Computed values

With r²SCAN+rVV10, we obtain for TlBi₂ (space group P6/mmm) (remark: metallic, and in good metals electrons carry most of the heat) an electronic thermal conductivity at 300 K from the Wiedemann–Franz law (PBEsol+SOC) of 16 W m⁻¹ K⁻¹, a bulk modulus divided by modulus of rigidity of 3.98, a longitudinal speed of sound of 2.40 km s⁻¹, a transverse sound velocity of 1.04 km s⁻¹, a Debye sound velocity v_D of 1.18 km s⁻¹, a Debye temp. of 111 K and a minimum lattice thermal conductivity κ_min of 0.25 W m⁻¹ K⁻¹. Measurements on TlBi2 (P6/mmm) find a Debye temperature of 104 K (hexagonal AlB2-type, ceramic, calorimetric, relaxation calorimetry).